1. B2NAs in P-4m2, -2% biaxial strain in the (001) plane: DFT-PBEsol bulk modulus B0 232 GPa
2. Cs2HgSn in P-4m2: DFT-r2SCAN mean atomic volume 51.1 Å³ per atom
3. Be4IBrF6 in Cm: DFT-r2SCAN electron Fröhlich coupling constant α 1.79, large electron polaron binding energy 147.5 meV, ⟨ħω_LO⟩ 80 meV, electronic dielectric constant used for the polaron calculation 2.23
4. HgBr2 in Cmc21: DFT-HSE06 calculated electronic band gap 3.45 eV [measured: band gap = 3.3 eV]
5. AgCuO2 in P21/c, no spin: r2SCAN+rVV10 enthalpy of formation -0.53 eV per atom
6. B2 ScAg in Pm-3m: PET-MAD-S 1.6 (machine-learned potential) longitudinal sound speed in the polycrystalline material 4.454 km s⁻¹, aggregate shear-wave velocity VS 2.380 km s⁻¹, Debye characteristic temperature from elastic data 291.4 K
7. wurtzite BP in P63mc, at 3 GPa: DFT (LDA) mean atomic volume 11.2 Å³ per atom [measured: BP (F-43m) at ambient pressure: volume = 11.68 Å³/atom (diffraction)]
8. BaBiS2Br in I4mm: PBE+D3(BJ) lowest zone-center optical phonon frequency (negative if imaginary) 20.77 cm^-1
9. tetragonal CsAuCl3 perovskite in I4/mmm: DFT-PBE calculated electronic band gap 0.52 eV
10. BaCd2Bi2 in P-3m1: r2SCAN+rVV10 enthalpy of formation -0.54 eV per atom
11. Na4Ag2Se3 in Imm2: DFT-HSE06 magnetic moment per atom 0.00 μ_B/atom
12. Pb2MgWO6 in Fm-3m, on the lattice of Ba2MgWO6: TASK (remark: doubtful) hole effective mass (harmonic mean over directions) 1.913 mₑ